Simulation summary

EV93 gives a (110)-oriented Y$_2$NiN$_2$ surface (I4/mmm) (9.7 Å slab) a density of electronic states g(E) within roughly 0.2 eV on either side of the Fermi level of 0.200 states/eV per atom.
r2SCAN predicts that BaSrPdO$_3$ (C2/m) has a linear pressure coefficient of E$_g$ of 0.4 meV/GPa, a calculated band-gap deformation potential dE_g/d ln V of -0.04 eV, a calculated rate of change of the minimum vertical gap with the natural logarithm of volume of -1.30 eV and a hydrostatic bulk modulus of 98.7 GPa.
r2SCAN+rVV10 predicts that Sb3O6TeCl (Cm) has a calculated direct band gap with SOC of 3.28 eV.
HSE06 + SOC predicts that holes in Ag3BiCd2O6 (C2/m) has a S at carrier concentration 1e+18 cm⁻³ and T = 900 K of -113 uV/K, a S at carrier concentration 1e+19 cm⁻³ and T = 900 K of 499 uV/K, a S at carrier concentration 1e+20 cm⁻³ and T = 900 K of 412 uV/K and a S at carrier concentration 1e+21 cm⁻³ and T = 900 K of 213 uV/K.
r2SCAN with HSE06 band edges gives a carbon dopant on an oxygen site (C$_{\mathrm{O}}$) in delafossite CuRhO$_2$ (under the most favorable growth conditions for the defect) a formation energy in the -2 charge state with the Fermi level at the valence band maximum of 6.61 eV.
r2SCAN predicts that GeV$_{16}$Si$_7$O$_{56}$ (R-3) has a total magnetic moment per atom of 0.00 μ_B/atom.
r2SCAN+rVV10 predicts that an arsenic dopant on a sulfur site (As$_{\mathrm{S}}$) (site 1 of 3) in La$_3$CrAlS$_7$ (P6$_3$) (1/14 substitution) has a substitution energy of 2.52 eV.
PBEsol+DMFT at 600 K with a fixed double counting, paramagnetic gives D03 Mn$_3$Si an E$_g$ (DMFT, paramagnetic) of 0.0 eV, a maximum DMFT instantaneous local moment √⟨m_z²⟩ of 2.83 Bohr magnetons and a largest long-lived local moment along one axis in paramagnetic DMFT of 2.41 Bohr magnetons. Measurements on Mn3Si (Fm-3m) find a band gap of 0 eV (a metal, no gap).
HSE06 gives TaGe2 (P6222) (at 15 GPa) a density of electronic states g(E) within roughly 0.2 eV on either side of the Fermi level of 0.298 states/eV per atom.
r2SCAN predicts that Cs$_2$HgClBr$_3$ (Immm) (under biaxial strain of +0.5% in the (100) plane) (remark: without LO-TO splitting) has an ω$_{max}$(Γ) of 181 cm^-1.
r2SCAN gives NiCuZn$_4$ (C2/m) a nickel electric field gradient (V$_{zz}$) of -0.97 ×10²¹ V/m², an asymmetry parameter of the electric field gradient at Ni of 0.69, a Ni NQCC (absolute value) of 3.81 MHz, a maximum nickel nuclear quadrupole resonance (NQR) frequency of 2.05 MHz, a copper electric field gradient (V$_{zz}$) of -1.43 ×10²¹ V/m² and an asymmetry parameter of the electric field gradient at Cu of 0.14.
r2SCAN + SOC predicts that electrons in BaAg2SiSe4 (I222) (remark: The undoped crystal's own electrons and holes change the coefficient by 10 μV/K or more up to 10¹⁸ per cm³ at 900 K, and the second set's often at heavier doping and lower temperature too. Those values hang on the gap, and on giving electrons and holes the same relaxation time. r2SCAN usually makes a gap too narrow. HSE06 gives these bands a gap of 1.23 eV) has a S at carrier concentration 1e+18 cm⁻³ and T = 900 K of -455 uV/K, a S at carrier concentration 1e+19 cm⁻³ and T = 900 K of -296 uV/K and a S at carrier concentration 1e+20 cm⁻³ and T = 900 K of -149 uV/K.
r2SCAN+rVV10 gives a TiN(100) contact to 1L ZrSe$_3$ (remark: the sheet didn't stay whole) an unrelaxed work of separation W$_{sep}$ of 1.42 J m-2, an interlayer distance of 2.83 Å, a WF of the contact of 2.87 eV and a change in E$_{vac}$ after adding the 2D layer of 2.09 eV.
PBEsol predicts that Zn2TiSnO6 (R3) has a volume of 10.8 Å³ per atom.
r2SCAN predicts that CaNi3AlB (P6/mmm) has a ρλ product along the least favorable axis of 19.2 ×10⁻¹⁶ Ω m².
r2SCAN+rVV10 gives C21H15BrN2S (P-1) a formation energy relative to the convex hull of 246 meV per atom, an E$_{coh}$ of 5.23 eV atom⁻¹ and a crystal density of 1.62 g/cm^3.
r2SCAN+U predicts that MnAlIrO6 (P-31c) has a C11 of 352 GPa, a C12 of 107 GPa, a C13 of 91.4 GPa, a C33 of 226 GPa, a C44 of 108 GPa and a C15 of -33.8 GPa.
r2SCAN gives CaLa$_2$Pd$_3$ (P4/mmm) a density of electronic states g(E) within roughly 0.4 eV on either side of the Fermi level of 0.568 states/eV per atom.
HSE06 predicts that RaZr(AsO4)2 (C2/m) has a calculated direct band gap of 5.86 eV, a calculated band gap including spin-orbit coupling of 5.84 eV and a calculated direct band gap with SOC of 5.86 eV.
r2SCAN gives Sr$_6$FeN$_5$ (P6$_3$/mcm) a calculated electronic band gap of 0.36 eV.
r2SCAN + SOC predicts that p-type conduction in ZnCrO$_4$ (Cmcm) has a maximum PF/τ at 300 K of 8.2 ×10¹⁰ W/(m K² s), a maximum PF/τ at 600 K of 25 ×10¹⁰ W/(m K² s) and a maximum PF/τ at 900 K of 38 ×10¹⁰ W/(m K² s).
HSE12s predicts that KAgC$_2$ (P4$_2$/mmc) has a calculated minimum direct band gap of 3.871 eV and an optical transition energy (median) of 7.181 eV.
vdW-DF3-opt2 gives Hf$_2$TiS$_3$Se$_3$ (R3) a volume of 22.3 Å³ per atom.
r2SCAN predicts that Np$_2$C$_3$ (I-43d) has a shear modulus of 85.4 GPa, a Young modulus of 205 GPa, a Poisson ratio of 0.20, a crystal density of 12.1 g/cm^3, a hydrostatic bulk modulus of 115 GPa and an A^U of 0.03. In experiments on it, the density is 12.785 g/cm³ (X-ray).